Computed values

## Zr2Si [I4/mcm]
DFT-PBE results
V/N: 19 Å³/atom
measured: volume = 19.39 Å³/atom (diffraction)

## cubic Ti$_{3}$Sr$_{2}$Ba$_{2}$GeO$_{12}$ [Pn-3m]
DFT-PBEsol results
rigidity modulus: 118 GPa
Young's modulus E: 291 GPa

## rhombohedral Mo$_{3}$P$_{2}$S$_{2}$ [R3m]
DFT-r2SCAN results
300 K resistivity of 8-nm-wide square nanowires calculated with the r²SCAN functional: 34.3 uOhm cm

## L12 MgAg3 [Pm-3m], -1.6% biaxial strain in the (001) plane
PET-OMat-S (machine-learned potential) results
E$_{strain}$: 2.310 meV/atom
direction-averaged in-plane stress σ$_{ip}$ (positive for tension): -1.254 GPa

## cubic Na-Ag compound NaAg$_{2}$ [Fd-3m], biaxial ε$_{∥}$ = +0.5%, (001) plane
DFT-PBEsol results
resistivity ρ at 300 K: 5 uOhm cm

## trigonal Zn$_{2}$HgSe$_{2}$Te [P3m1]
mBJ results
electron effective mass m*: 0.13 mₑ

## CIPS (CuInP2S6) [Cc]
DFT-r2SCAN results
theoretical density: 3.46 g cm⁻³
cohesive energy E$_{c}$: 3.49 eV atom⁻¹

## AlMoB MAB phase
DFT-PBE results
theoretical density: 6.32 g cm⁻³
ΔE vs. competing phases: -49 meV/atom
cohesive energy E$_{c}$: 5.78 eV atom⁻¹
total DOS at the Fermi energy: 0.23 per eV per atom
measured: density = 6.373 g/cm³

## LiMoO2(PO4) [P1]
DFT-r2SCAN results
V/N: 11 Å³/atom
measured: LiMoO2(PO4) (P21/c): volume = 12.47 Å³/atom (293 K, diffraction)

## tetragonal rubidium cobalt oxide RbCoO$_{2}$ [I-42d], transition: Néel
r²SCAN+U+rVV10 fit to orders, Monte Carlo results
T_N (fit to magnetic configurations): 643 K

## dolomite-type BaTi(BO3)2 [R-3]
DD-r²SCANH with spin-orbit coupling results
lowest direct band-to-band transition energy minus band gap in DD-r2SCANH: 0.00 eV

## cubic diamond (carbon), biaxial ε$_{∥}$ = -1%, (001) plane
Tersoff (force field) results
V/N: 6 Å³/atom
measured: unstrained C (Fd-3m): volume = 5.67 Å³/atom (diffraction)

## MoS$_{2}$ grown at 400 °C (anion share 1) with Ta at a doping level of 10^16.65 cm⁻³
r²SCAN results
log10 of the p-type carrier density in 1/cm³: 16.56
log₁₀ of the solubility C$_{sol}$ in cm⁻³: 19.78
solute supersaturation Δμ: -0.836 eV

## cubic Li$_{8}$S$_{3}$O [Pm-3m], +2.25% biaxial strain in (001), no Poisson relaxation
PBE0@PBE results
calculated band gap E$_{g}$: 4.6 eV

## hexagonal scandium copper silicide ScCuSi [P-62m]
DFT-r2SCAN results
solar absorptance of a flat surface: 49 %
Q$_{LSP}$ (−ε′/ε″) at 633 nm: 0.00
R at 633 nm: 49 %
difference in reflectivity between polarization directions at a wavelength of 633 nm: 0 points
ω$_{p}$,mid/ω$_{p}$,max (principal values): 0.64

## NaCl-type stannous selenide
vdW-DF-cx results
theoretical density: 6.15 g cm⁻³
total DOS at the Fermi energy: 0.021 per eV per atom
measured: SnSe (Pnma): density = 6.18 g/cm³ (theoretical (fully dense) density)

## MoGeSi [Cmcm]
SevenNet-0 (machine-learned potential) results
ΔH$_{f}$: -0.4 eV atom⁻¹

## aluminium nitride
GW (G0W0@PBE) results
calculated minimum direct band gap: 5.652 eV
measured: band gap = 6.2 eV (adamantine, 300 K)

## AlB2-type titanium diboride [P6/mmm]
r²SCAN, Reuss's bound at 300 K results
Reuss bulk modulus K$_{R}$ at 300 K (r2SCAN): 248 GPa
measured: bulk modulus = 246 GPa (ceramic, average over several tests, plate impact tests)

## Janus SnSSe, biaxial ε$_{∥}$ = +2%, (0001) plane
GW (G0W0@PBE) results
calculated band gap E$_{g}$: 1.1 eV
measured: SnSSe (alloy, P-3m1): band gap = 1.59 eV (nanostructure, diffuse reflectance)

## tetragonal tantalum diarsenide [I4/mmm]
DFT-r2SCAN results
density of states within about 0.2 eV of the Fermi energy: 0.408 states/eV per atom
mean magnitude of the group velocity on the Fermi surface: 9.523 10⁵ m/s

## beta-zirconium chloronitride
DFT-HSE06 results
calculated lowest direct bandgap: 3.17 eV
measured: smallest direct gap = 3.4 eV (at an unstated temperature, by optical absorption)

## rhombohedral yttrium scandium selenide YScSe$_{2}$ [R-3m]
r²SCAN, from the optical spectrum results
Drude plasma frequency: 5.74 eV

## B2NP [P3m1], -1.5% biaxial strain in the (0001) plane
DFT-PBEsol results
minimum optical phonon frequency ω$_{min}$ at the Γ point (imaginary modes negative): 268.8 1/cm

## SnO grown at 700 °C (anion share 1) with Na at a doping level of 10^19.7 cm⁻³
HSE (33% exact exchange) defect energies in mass action results
log10 of the p-type carrier density in 1/cm³: 19.61
log₁₀ of the solubility C$_{sol}$ in cm⁻³: 19.69
solute supersaturation Δμ: 0.00368 eV

## K2ZrH6 [P-62m]
DFT-HSE06 results
calculated lowest direct bandgap: 4.99 eV

## monoclinic Ti$_{2}$N$_{2}$IBr [P2$_{1}$/m]
r²SCAN+D4 results
magnetization M: 0.0 μB per atom

## orthorhombic niobium vanadium tin hydride Nb$_{2}$VSnH [Ama2]
DFT-r2SCAN results
V/N: 14 Å³/atom

## tetragonal KHBr$_{2}$ [P4/mbm]
r²SCAN+rVV10 results
ΔH$_{f}$: -1.1 eV atom⁻¹

## orthorhombic vanadium cobalt germanide VCoGe [Pnma], without spin polarization
DFT-r2SCAN results
theoretical density: 8.03 g cm⁻³
cohesive energy E$_{c}$: 4.66 eV atom⁻¹
total DOS at the Fermi energy: 0.353 per eV per atom

## LiAu2Sn [Pmmn]
DFT-r2SCAN results
magnetization M: 0.0 μB per atom

## hexagonal Co-Ni compound CoNi [P6$_{3}$/mmc]
DFT-r2SCAN results
rigidity modulus: 95 GPa
measured: CoNi (fcc, Fm-3m): shear modulus = 69.6 GPa